DFT results

When the lithium gold sulfide Li$_3$AuS$_2$ (P4$_2$/mcm) is calculated with r2SCAN+rVV10, the density is 4.53 g/cm³, the energy above competing phases is 21 meV/atom and the cohesive energy is 3.61 eV/atom. We ran r2SCAN on Li2O2 (P-1) and found that its electronic permittivity is 2.73, its lowest optical vibration is 82 cm⁻¹, its highest vibration at Γ, with the longitudinal shift is 875 cm⁻¹ and its polar coupling factor 1/ε∞ − 1/ε0 is 0.262. We ran r2SCAN+U on orthorhombic perovskite yttrium orthocobaltite and found that its bulk modulus is 219 GPa. We ran r2SCAN+rVV10 on the silver tantalum selenide AgTaSe$_2$ (P6$_3$/mmc) and found that its net magnetic moment is 0.00 μB per atom. We ran self-consistent phonons (a learned potential corrected by r2SCAN, on DFT's structure as the potential relaxed it when warm) on Al$_2$CsOF$_5$ (I$\bar{4}$m2) (temperature: 300) and found that its lowest static frequency in the superlattice at 300 K by SCPH in a potential corrected to r2SCAN is 48 cm⁻¹, its static frequency of the softest mode that doubles the cell at 300 K by SCPH in a potential corrected to r2SCAN is 48 cm⁻¹, its static frequency of the lowest optical mode at Γ at 300 K by SCPH in a potential corrected to r2SCAN is 67 cm⁻¹, its static frequency of the lowest optical mode at Γ, if it's polar, at 300 K by SCPH in a potential corrected to r2SCAN is 67 cm⁻¹, its anharmonicity σ at 300 K by SCPH in a potential corrected to r2SCAN is 0.23 and its volume at 300 K by SCPH in a potential corrected to r2SCAN is 13.28 Å³ per atom. We ran PET-OMat-S (machine-learned potential) on 3R-CaSi2 (R-3m) (+1.2% uniaxial strain along [11-20]) and found that its energy relative to the unstrained cell is 1.191 meV/atom and its uniaxial stress, positive in tension is 1.341 GPa. We ran r2SCAN on BaLuF5 (C2/c) and found that its formation energy is -4.22 eV per atom. We ran r2SCAN+rVV10, averaged at 300 K on perovskite barium metastannate and found that its mean hole mass is 1.92 mₑ. When InW intermetallic (Pm$\bar{3}$m) is calculated with PBEsol, the computed band gap is 0.00 eV. We ran r2SCAN+U on BaSrFe4O8 (P312) and found that its density is 4.34 g/cm³ and its energy above competing phases is 67 meV/atom. When the gallium tin iodide GaSn$_2$I$_5$ (I4/mcm) is calculated with r2SCAN+rVV10, the hole mass in the heaviest direction is 1.72 mₑ, the holes' distance to the next band at their edge is 0.31 eV, the electrons' least distance to the next band, among the states near their edge is 0.52 eV and the holes' least distance to the next band, among the states near their edge is 0.00 eV. When KF (Fm-3m) (at 15 GPa) is calculated with PBEsol, the shear modulus (Hill average) is 23.35 GPa, the Young's modulus (Hill average) is 65.00 GPa, the elastic constant C11 is 226.0 GPa, the elastic constant C12 is 37.34 GPa and the elastic constant C44 is 4.04 GPa. In experiments on KF (B1, Fm-3m) at ambient pressure, the C44 is 12.81 GPa (single crystal, 298 K, adiabatic). In experiments on KF (Fm-3m) at ambient pressure, the shear modulus is 16.7 GPa (isotropic average of measured elastic constants) and the Young's modulus is 41 GPa. In experiments on KF (NaCl type, Fm-3m) at ambient pressure, the C11 is 64.8 GPa (single crystal, 300 K, adiabatic) and the C12 is 14.6 GPa (single crystal, 298 K). We ran PBEsol on Pt2Si (I4/mmm) (-3% biaxial strain in the (001) plane) and found that its lowest optical phonon at the zone centre (negative if imaginary) is 115.9 cm⁻¹, its resistivity from phonons at 300 K (in the basal plane) is 4.167 μΩ cm, its resistivity from phonons at 300 K (along c) is 3.346 μΩ cm, its electron-phonon coupling constant λ is 0.237 and its electrons' mean free path at 300 K is 30.51 nm. Measurements on Pt2Si (I4/mmm) find a resistivity of 35.2 μΩ cm (film, 295 K, four-point probe). We ran PBEsol on neutral Va$_\text{P}$ in Al$_2$NP (P3m1) (36-atom cell, from the pure elements) and found that its formation energy is 1.36 eV. We ran r2SCAN on nitratine (NaNO3) (R-3c) and found that its mean electron effective mass is 2.60 electron masses. When rorisite (CaFCl) (P4/nmm) (+1.5% biaxial strain in the (001) plane) is calculated with HSE06@PBE, the computed smallest direct gap is 7.341 eV. When HfSiO4 (I41/amd) (at 6 GPa) is calculated with HSE06@PBE, the computed band gap is 7.56 eV. Experiment gives HfSiO4 (amorphous) at ambient pressure a band gap of 6.0 eV. When BPSe$_4$ (I$\bar{4}$) is calculated with LDA, the lowest optical phonon at the zone centre (negative if imaginary) is 72.48 cm⁻¹. We ran GW (G0W0 from PBE) on zinc-blende aluminium arsenide (F$\bar{4}$3m) and found that its computed band gap is 2.02 eV. When it is measured, the band gap is 2.17 eV (300 K, indirect). When LiBa2CuH6 (Fm-3m) is calculated with HSE06, the volume is 12.4 Å³ per atom. When sodium antimony hexafluoride (Fm$\bar{3}$m) is calculated with PBEsol (remark: without LO-TO splitting), the highest zone-center phonon frequency is 628 cm⁻¹. When the cesium yttrium fluoride Cs$_2$YF$_5$ (P4/mmm) is calculated with r2SCAN, the density is 3.70 g/cm³, the energy above competing phases is 58 meV/atom and the cohesive energy is 4.91 eV/atom. We ran r2SCAN on Ni$_2$HgIn$_9$ intermetallic (P6/mmm) and found that its share of sunlight that a flat surface absorbs is 32 %, its plasmonic quality −ε1/ε2 at 633 nm is 0.48, its reflectance at 633 nm is 71 %, its transmittance of daylight through a film 10 nm thick is 14 %, its contrast of the reflectance between polarisations at 633 nm is 8 points and its mean ε2 of the transitions between bands from 800 to 2500 nm is 50.6. We ran PBE on ordered Cd$_{0.75}$Hg$_{0.25}$Se$_{0.5}$S$_{0.5}$ (Pm) and found that its energy of mixing from Cd3HgSe4 and Cd3HgS4 in the Pm structure is 4.055 meV/atom.